{"compound": "anti-CdI2-type Ti2O", "space_group": "P-3m1", "method": "HSE06", "calculated band gap [eV]": 0.00}
{"compound": "Ta2Nb4As3Sb3", "space_group": "Cm", "method": "SOGGA", "calculated band gap [eV]": 0.00}
{"compound": "SrNdCuS₃", "space_group": "Pnma", "method": "HSE06", "remark": "4f levels left out", "calculated band gap [eV]": 2.11, "experiment": "band gap 1.94 eV (powder, diffuse reflectance)"}
{"compound": "ordered In₀.₅Ga₀.₂₅Al₀.₂₅As", "space_group": "P3m1", "method": "PBEsol", "calculated band gap [eV]": 0.00}
{"compound": "BaPd₂Au₃", "space_group": "P6/mmm", "method": "r2SCAN", "calculated band gap [eV]": 0.00}
{"compound": "Ba4CoOs2O12", "space_group": "R-3m", "method": "r2SCAN+U", "calculated band gap [eV]": 0.00}
{"compound": "Y3PdNiCuSi3", "space_group": "P-6", "method": "HSE06", "calculated band gap [eV]": 0.00}
{"compound": "Cs2CoO3", "space_group": "Cmce", "method": "HSE06", "calculated band gap [eV]": 3.04}
{"compound": "Sr₂ZnNbO₆", "space_group": "C2/m", "method": "HSE06", "calculated band gap [eV]": 0.00}
{"compound": "ZnGaRhO₄", "space_group": "Imma", "method": "DD-r2SCANH with spin-orbit coupling", "calculated band gap [eV]": 3.69}
{"compound": "MgCu₂HfTe₄", "space_group": "I4̄2m", "method": "HSE06", "calculated band gap [eV]": 1.86}
{"compound": "YCoGa₅", "space_group": "P4/mmm", "method": "LDA (VWN)", "calculated band gap [eV]": 0.00, "experiment": "band gap 0 eV (a metal, no gap)"}